First-principles data

At the DFT-r2SCAN level, Al8CoY2 (No. 123) shows a ΔE_hull of 19 meV per atom, an E_coh of 4.24 eV atom⁻¹, a density of states at the Fermi level of 0.29 per eV per atom, a Sommerfeld constant without mass enhancement of 7.4 mJ/(mol K²) and a mass per unit volume of 3.84 g/cm³.
According to r²SCAN+rVV10, Zr3Ba2S8 (No. 12) has a constant-volume heat capacity (Cv, 50 K) of 90 J/(mol K), a constant-volume heat capacity (Cv, 100 K) of 186 J/(mol K), a constant-volume heat capacity (Cv, 200 K) of 272 J/(mol K), a constant-volume heat capacity (Cv, 298 K) of 298 J/(mol K), a constant-volume heat capacity (Cv, 600 K) of 317 J/(mol K) and a constant-volume heat capacity (Cv, 1000 K) of 322 J/(mol K).
According to PBEsol+DMFT, RuLaAs2 (No. 166) has a γ of 7.280 mJ/(mol K²).
At the DFT-r2SCAN level, Mg2Zn5Ga3 (Ibam) shows a ΔE_hull of 60 meV per atom, an E_coh of 1.97 eV atom⁻¹, a density of states at the Fermi level of 0.20 per eV per atom, a Sommerfeld constant without mass enhancement of 4.7 mJ/(mol K²) and a mass per unit volume of 5.67 g/cm³.
At the DFT-r2SCAN level, Rh2CaP2 (No. 164) shows a ΔE_hull of 49 meV per atom, an E_coh of 5.00 eV atom⁻¹, a density of states at the Fermi level of 0.53 per eV per atom, a Sommerfeld constant without mass enhancement of 6.25 mJ/(mol K²) and a mass per unit volume of 5.81 g/cm³. When Rh2CaP2 (I4/mmm) is measured, the Sommerfeld coefficient is 10.7 mJ/(mol K²) (by heat capacity, on single crystals).
At the DFT-r2SCAN level, Pd3Sr2Si (No. 166) shows a ΔE_hull of 57 meV per atom, an E_coh of 4.11 eV atom⁻¹, a density of states at the Fermi level of 0.41 per eV per atom, a Sommerfeld constant without mass enhancement of 5.82 mJ/(mol K²) and a mass per unit volume of 7.29 g/cm³.
According to PET-MAD, harmonic, on a structure that the potential relaxed and DFT didn't, NbTa2LaN6 (No. 8) has an upper-to-lower edge frequency ratio of the lowest phonon band gap (machine-learning potential, 1 if no gap) of 1, a ZPE (MLIP) of 66.0 meV per atom and a MLIP vibrational entropy S_vib at 298 K of 216 J/(mol K).
According to DFT-r2SCAN, ScCuCsS3 (No. 63) has a ΔE_hull of 22 meV per atom, an E_coh of 4.33 eV atom⁻¹, a density of states at the Fermi level of 0.49 per eV per atom, a Sommerfeld constant without mass enhancement of 6.96 mJ/(mol K²) and a mass per unit volume of 3.82 g/cm³.
At the PBEsol+DMFT level, Ti2BC (No. 38) shows a γ of 3.972 mJ/(mol K²).
At the r²SCAN+rVV10 level, BaRhAs (P213) shows a ΔE_hull of 0.0 meV per atom, an E_coh of 4.73 eV atom⁻¹, a density of states at the Fermi level of 0.26 per eV per atom, a Sommerfeld constant without mass enhancement of 1.86 mJ/(mol K²) and a mass per unit volume of 7.09 g/cm³.
According to r²SCAN+rVV10, ZrPa2Na3Te6 (No. 12) has a ΔE_hull of 38 meV per atom, an E_coh of 4.26 eV atom⁻¹, a density of states at the Fermi level of 0.51 per eV per atom, a Sommerfeld constant without mass enhancement of 14.5 mJ/(mol K²), a mass per unit volume of 6.36 g/cm³ and a DFT+SOC formation energy of -1.076 eV atom⁻¹.
According to DFT-r2SCAN, Al2S3 (Cc) has a constant-volume heat capacity (Cv, 50 K) of 19.5 J/(mol K), a constant-volume heat capacity (Cv, 100 K) of 48.5 J/(mol K), a constant-volume heat capacity (Cv, 200 K) of 87.0 J/(mol K), a constant-volume heat capacity (Cv, 298 K) of 104.0 J/(mol K), a constant-volume heat capacity (Cv, 600 K) of 119.0 J/(mol K) and a constant-volume heat capacity (Cv, 1000 K) of 122.5 J/(mol K). In experiments on Al2S3 (P61), the heat capacity is 105.1 J/(mol K) (298.15 K, evaluated compilation).
At the DFT-r2SCAN level, AuRhTi2 (No. 123) shows a ΔE_hull of 68 meV per atom, an E_coh of 5.14 eV atom⁻¹, a density of states at the Fermi level of 0.69 per eV per atom, a Sommerfeld constant without mass enhancement of 6.48 mJ/(mol K²), a mass per unit volume of 10.53 g/cm³ and a DFT+SOC formation energy of -0.604 eV atom⁻¹.
According to DFT-r2SCAN, Os4Sc11 (No. 225) has a ΔE_hull of 0.0 meV per atom, an E_coh of 5.51 eV atom⁻¹, a density of states at the Fermi level of 0.47 per eV per atom, a Sommerfeld constant without mass enhancement of 16.8 mJ/(mol K²), a mass per unit volume of 7.04 g/cm³ and a DFT+SOC formation energy of -0.387 eV atom⁻¹.
At the DFT-r2SCAN level, Al2Ag2Ca (No. 139) shows a ΔE_hull of 62 meV per atom, an E_coh of 3.24 eV atom⁻¹, a density of states at the Fermi level of 0.47 per eV per atom, a Sommerfeld constant without mass enhancement of 5.55 mJ/(mol K²) and a mass per unit volume of 4.95 g/cm³.
According to DFT-r2SCAN, Zn2NiMgLa (No. 44) has a ΔE_hull of 67 meV per atom, an E_coh of 2.91 eV atom⁻¹, a density of states at the Fermi level of 0.62 per eV per atom, a Sommerfeld constant without mass enhancement of 7.35 mJ/(mol K²) and a mass per unit volume of 6.02 g/cm³.
According to r²SCAN+U, manganocolumbite (manganese niobate) (MnNb2O6) has a constant-volume heat capacity (Cv, 50 K) of 19.8 J/(mol K), a constant-volume heat capacity (Cv, 100 K) of 67.5 J/(mol K), a constant-volume heat capacity (Cv, 200 K) of 135.0 J/(mol K), a constant-volume heat capacity (Cv, 298 K) of 170.1 J/(mol K), a constant-volume heat capacity (Cv, 600 K) of 207.0 J/(mol K) and a constant-volume heat capacity (Cv, 1000 K) of 217.8 J/(mol K).
At the DFT-r2SCAN level, La2IrPt4Ga3 (P-4m2) shows a ΔE_hull of 113 meV per atom, an E_coh of 5.53 eV atom⁻¹, a density of states at the Fermi level of 0.71 per eV per atom, a Sommerfeld constant without mass enhancement of 16.7 mJ/(mol K²), a mass per unit volume of 12.56 g/cm³ and a DFT+SOC formation energy of -0.893 eV atom⁻¹.
At the r²SCAN+rVV10 level, tin(II) oxalate (SnC2O4) (No. 15) shows a constant-volume heat capacity (Cv, 50 K) of 28.0 J/(mol K), a constant-volume heat capacity (Cv, 100 K) of 56.7 J/(mol K), a constant-volume heat capacity (Cv, 200 K) of 88.9 J/(mol K), a constant-volume heat capacity (Cv, 298 K) of 107.8 J/(mol K), a constant-volume heat capacity (Cv, 600 K) of 141.4 J/(mol K) and a constant-volume heat capacity (Cv, 1000 K) of 158.9 J/(mol K).
According to r²SCAN, harmonic, ZnBeSi2P4 (No. 82) has a r2SCAN first phonon gap ω_top/ω_bottom (no gap = 1) of 1.13, a zero-point energy (ZPE) calculated with r2SCAN of 61.8 meV per atom and an entropy of lattice vibrations at 298 K at the r2SCAN level of 155.2 J/(mol K).
According to r²SCAN, quasi-harmonic to first order, at constant pressure, with the electrons' part, if any, inverse spinel zinc orthostannate (Zn2SnO4) (No. 91) has a heat capacity at constant pressure at 300 K (r2SCAN) of 138.6 J/(mol K).
At the DFT-r2SCAN level, CrEu6Si2S14 (No. 143) shows a ΔE_hull of 8 meV per atom, an E_coh of 4.59 eV atom⁻¹, a density of states at the Fermi level of 0.86 per eV per atom, a Sommerfeld constant without mass enhancement of 46.5 mJ/(mol K²) and a mass per unit volume of 4.77 g/cm³.
According to r²SCAN, harmonic, at constant volume, alpha-zinc orthovanadate (Zn3V2O8) has a harmonic heat capacity at 298 K by r2SCAN of 244 J/(mol K).
At the DFT-r2SCAN level, Sn2PdSc6 (No. 189) shows a ΔE_hull of 31 meV per atom, an E_coh of 4.50 eV atom⁻¹, a density of states at the Fermi level of 0.68 per eV per atom, a Sommerfeld constant without mass enhancement of 14.49 mJ/(mol K²), a mass per unit volume of 4.99 g/cm³ and a DFT+SOC formation energy of -0.638 eV atom⁻¹.